{"compound": "trigonal PtSi2P4", "space_group": "P3", "method": "r2SCAN+rVV10", "volume per atom [Å^3/atom]": 18.8}
{"compound": "GeMoSe3Te", "space_group": "Pm", "method": "r2SCAN+rVV10", "volume per atom [Å^3/atom]": 23.7}
{"compound": "orthorhombic NiNbGe", "space_group": "Pnma", "system": "-2% (001) biaxial strain", "method": "GGA-PBEsol", "volume per atom [Å^3/atom]": 13.6}
{"compound": "taaffeite (Al8BeMg3O16)", "method": "r2SCAN meta-GGA", "volume per atom [Å^3/atom]": 9.1, "lab value": "volume 9.17 Å³/atom (diffraction)"}
{"compound": "trigonal AsP", "space_group": "P3m1", "method": "r2SCAN meta-GGA", "volume per atom [Å^3/atom]": 25.3}
{"compound": "orthorhombic La5Si", "space_group": "Cmmm", "method": "r2SCAN meta-GGA", "volume per atom [Å^3/atom]": 31.7}
{"compound": "hexagonal CuNiLa2As2", "space_group": "P-6m2", "method": "r2SCAN+rVV10", "volume per atom [Å^3/atom]": 20.8}
{"compound": "tetragonal Bi2NiRuZr2", "space_group": "I-42d", "method": "r2SCAN meta-GGA", "volume per atom [Å^3/atom]": 21.1}